compound, space group, functional, result, observed
Co3Se4, C2/m, r²SCAN, interband ε_2 at 0.5 eV 27; interband ε_2 at 0.75 eV 31; interband ε_2 at 1 eV 27; interband ε_2 at 1.25 eV 23; interband ε_2 at 1.5 eV 23; interband ε_2 at 2 eV 18, -
wurtzite CdSe, P63mc, revPBE+D3, V/N 28.2 Å³/atom, volume 28.05 Å³/atom (diffraction)
TaS2/single-layer SnSe contact, -, r²SCAN+rVV10, work per unit area to rigidly separate the interface 0.441 J/m^2; interlayer distance 3.06 Å; work function Φ of the contact 6.11 eV; change in vacuum level upon adsorption of the 2D material -1.20 eV, -
palladium platinum phosphide PdPt2P, #63, r²SCAN, total DOS at the Fermi energy calculated with SOC 0.32 per eV per atom, -
yttrium trinitrate, #14, r²SCAN+rVV10, bulk-to-shear modulus ratio 1.81; compressional wave velocity 4.08 km s⁻¹; transverse acoustic velocity 2.30 km s⁻¹; mean sound speed 2.56 km s⁻¹; θ_Debye 332 K; minimum lattice thermal conductivity 0.91 W/(m·K), -
Ba-Ca-Pt-Ga compound BaCaPtGa, #38, r²SCAN, CIELAB lightness L* 76; redness (a*) -2; b* (CIELAB color) 3; chroma (C*_ab) 4, -
CuSe6F2, #2, r²SCAN+rVV10, bulk-to-shear modulus ratio 2.19; compressional wave velocity 2.71 km s⁻¹; transverse acoustic velocity 1.44 km s⁻¹; mean sound speed 1.61 km s⁻¹; θ_Debye 171 K; minimum lattice thermal conductivity 0.40 W/(m·K), -
Y-Mn-Ir compound Y2MnIr3, #166, r²SCAN, plasma frequency 3.53 eV; r.m.s. Fermi speed 4.03 ×10⁵ m/s; interconnect figure of merit ρλ 16.9 ×10⁻¹⁶ Ω m²; smallest principal plasma frequency 3.45 eV; max. plasma freq. 3.66 eV; resistivity scaling figure of merit ρλ for the best axis 15.6 ×10⁻¹⁶ Ω m², -
La-Co-Rh compound La6Co2Rh, #162, r²SCAN+rVV10, overall nucleus-to-nucleus thickness of the 2D sheet 2.85 Å; strain ε of the layer when freed from the bulk 1.3 %; d_interlayer (bulk) 6.53 Å; shortest distance between atoms in adjacent layers 4.19 Å, -
HfSi6C2Ge5, #160, r²SCAN, frequency of the lowest Γ-point optical mode (negative values denote imaginary frequencies) 38.55 1/cm, -
KFe4(PO4)3, #14, r²SCAN+U, NN P–O separation 1.51 Å; NN Fe–O separation 1.99 Å; NN K–O separation 2.75 Å, -
Li2CuSn, F-43m, r²SCAN, g(E_F) 0.25 per eV per atom, -